First-principles data

r²SCAN gives TlOCl [P4/nmm, #129] a density of 8.21 g cm⁻³, an energy above the lowest-energy combination of other phases of 106 meV per atom, a cohesive energy (E_coh) of 2.80 eV per atom and an electronic DOS g(E_F) of 0.08 per eV per atom.

PBEsol predicts that LuGe [Cmcm] has an electrical resistivity at 300 K of 22 μΩ·cm.

r²SCAN gives CeCaO3 [Pnma, #62] a volume of 15 Å³ per atom.

r²SCAN+U predicts that FeNiSmCaO6 [Pc, #7] has a density of 6.13 g cm⁻³ and an energy above the lowest-energy combination of other phases of -2 meV per atom.

r²SCAN predicts that W3Sr2K2O12 [C2, #5] has a volume of 18 Å³ per atom.

PET-OMAD-S (machine-learned potential) gives AlNb [I41/amd, #141] a volume of 17 Å³ per atom.

r²SCAN gives MnCoRhP [P4/nmm] a magnetization M of 1.5 Bohr magnetons per atom.

r²SCAN gives InLi3O3 [R-3, #148] a magnetization M of 0.0 Bohr magnetons per atom.

r²SCAN+U predicts that KCr4O8 [I4/m] has a magnetization M of 0.7 Bohr magnetons per atom. Measurements on it find a saturation moment per atom of 0.68 μB.

HSE06@PBE predicts that CaCSe3 [R-3c, #167] has a calculated E_gap of 1.9 eV.

r²SCAN gives B2 CdAg (+2.4% uniaxial strain along [111], other dimensions held) a bulk resistivity × MFP, basal plane of 9.193 10⁻¹⁶ Ω m², a ρλ along the c-axis of 8.969 10⁻¹⁶ Ω m², a strain energy of 4.085 meV per atom and a uniaxial stress (tension positive) of 2.556 GPa.

PBEsol gives BeB2C2 [Pmmn, #59] a PBEsol orientation-averaged coefficient of linear thermal expansion α at room temperature in the full quasiharmonic approximation of 3.4 10⁻⁶/K, a PBEsol percentage of the other modes' thermal expansion cancelled at room temperature by phonons that stiffen on expansion of 0.0 % and a PBEsol thermal pressure coefficient between 300 and 1000 K of 2.80 MPa/K.

HSE06, on the structure from r²SCAN+rVV10 gives Au3CsS2 [P-3m1, #164] a HSE06 electronic dielectric constant of 5.19.

r²SCAN+rVV10 predicts that Na2IBr [R-3m, #166] has a formation energy from the elements of -1.6 eV per atom.

EAM (force field) predicts that Al4Ni3Co [Im-3m, #229] has a volume of 12 Å³ per atom.

PBE predicts that Ag4In2Cl5Br [P3m1, #156] has a m_h* (harmonic average over directions) of 1.076 mₑ.

PBEsol+DMFT at 600 K with a fixed double counting predicts that BeFe2 [I4/mcm, #140] (double counting: fixed, kelvin: 600) has a share of the density of states projected onto magnetic ions at the poorer gap edge in dynamical mean-field theory (0 if there is no gap or a wide band sets it) of 0.0 %.

HSE06 gives WLa3N5 [I4/mcm, #140] a calculated minimum direct band gap of 1.64 eV.

PBEsol predicts that PtS [P42/mmc, #131] (-0.75% uniaxial strain along [001]) has an electron effective mass m* of 1.12 mₑ.

MEAM (force field) predicts that L11 CuPt [R-3m, #166] (+1% biaxial strain in the (0001) plane) has a strain energy of 2.605 meV per atom and a ⟨σ_∥⟩ (tension positive) of 2.938 GPa.

r²SCAN predicts that YTlF6 [Amm2, #38] has a formation energy from the elements of -3.2 eV per atom.

r²SCAN gives pseudobrookite TiSc2O5 an ε_∞ of 4.44, a lowest zone-center optical phonon frequency of 102 cm-1, a top of the phonon spectrum at Γ with the LO–TO correction applied of 860 cm-1 and a mean polar phonon frequency of 231 cm-1.

r²SCAN+rVV10 gives cubic Cs3Sb [Fm-3m] a calculated minimum direct band gap of 1.47 eV. When Cs3Sb (alloy, Fd-3m) is measured, the band gap is 1.6 eV (300 K).

r²SCAN gives Sr2LiGe3 [Fmmm, #69] a formation energy from the elements of -0.6 eV per atom.

PBEsol gives ZnLiPS4 [I-4, #82] (at 4.5 GPa) a volume of 19 Å³ per atom. When ZnLiPS4 (I-4) at ambient pressure is measured, the volume is 20.96 Å³/atom (diffraction).

HSE06 gives Tl6PdO2 [P-31m, #162] a calculated E_gap of 0.0 eV.

r²SCAN+rVV10 predicts that VCs3O4 [Imm2, #44] has a volume of 23 Å³ per atom.

r²SCAN+rVV10 gives tetragonal InAgSe2 a density of 5.72 g cm⁻³, an energy above the lowest-energy combination of other phases of -18 meV per atom and a cohesive energy (E_coh) of 3.30 eV per atom. Experiment gives it a density of 5.81 g/cm³ (chalcopyrite, X-ray) and a cohesive energy of 3.122 eV per atom (heat of atomization).

r²SCAN+rVV10 predicts that MnCd2I6 [P-31m, #162] has a largest site-resolved magnetic moment of 4.56 Bohr magnetons, a magnetisation μ_0M of 0.00 T and an energetic preference for ferromagnetism over the lowest-lying alternative ordering of -1.7 meV per magnetic atom.

HSE06 gives KAs2BrCl6 [Ima2, #46] a calculated minimum direct band gap of 4.17 eV.

revPBE+SOC predicts that cubic CsPbBr3 [Pm-3m] (at 1.5 GPa) has a m_h* (harmonic average over directions) of 0.119 mₑ. As measured, CsPbBr3 (Pnma) at ambient pressure has a hole mass of 0.26 m_e (angle-resolved photoelectron spectroscopy).

PET-OMAD-S (machine-learned potential) predicts that AlGaN2 [P3m1, #156] has a directionally averaged lattice thermal conductivity κ_L at room temperature of 166.4 W/(m·K), a κ_lat ⊥ c at room temperature of 190.5 W/(m·K), a κ_ph ∥ c at room temperature of 118.1 W/(m·K) and an average lattice thermal conductivity of the isotopically pure crystal at room temperature of 179.6 W/(m·K).